Calculations on chalcopyrite cadmium germanium diphosphide (gap: own, wavelength: 589, thickness: 500) with r2SCAN with independent particles and HSEsol's gap, at long wavelengths yield a long-wave refractive index by independent particles of 3.18 and a long-wave birefringence by independent particles of 0.011. Experiment gives it a refractive index of 3.15 (chalcopyrite, at 10600 nm) and a size of the birefringence of 0.0551 (at 850 nm, optically positive, prism).